DFT results

Pd$_{2}$Mn$_{3}$Te$_{8}$ in C2/m by r2SCAN+rVV10 -> magnetization M 0.0 μ_B/atom
Al3RuO6 in C2 by r²SCAN -> magnetization M 0.0 μ_B/atom
Ag$_{3}$CrTe$_{4}$ in P-43m by HSE -> magnetization M 0.2 μ_B/atom
Al$_{2}$Co$_{3}$ in I4/mmm by r2SCAN+rVV10 -> magnetization M 0.6 μ_B/atom
SnSrC in P2$_{1}$/c by r²SCAN -> magnetization M 0.0 μ_B/atom
Cu4PdO5 in C2/c by HSE -> magnetization M 0.0 μ_B/atom
Ta$_{2}$Ge in I4/mcm by r²SCAN -> magnetization M 0.0 μ_B/atom
NbMnRu2 in P4/mmm by HSE -> magnetization M 1.0 μ_B/atom
Ta7Co in Im-3m, on the lattice of V7Co by GGA-PBEsol -> magnetization M 0.0 μ_B/atom
Fe19Si12O48 in P-1 by r2SCAN+U -> magnetization M 0.0 μ_B/atom
L10 iron platinum, +2% strain applied along the [100] axis by r2SCAN+rVV10 -> magnetization M 1.8 μ_B/atom [observed: unstrained FePt (P4/mmm): net moment 1.7 μB/atom]
VCa$_{2}$SrF$_{8}$ in P2/m by r2SCAN+U -> magnetization M 0.2 μ_B/atom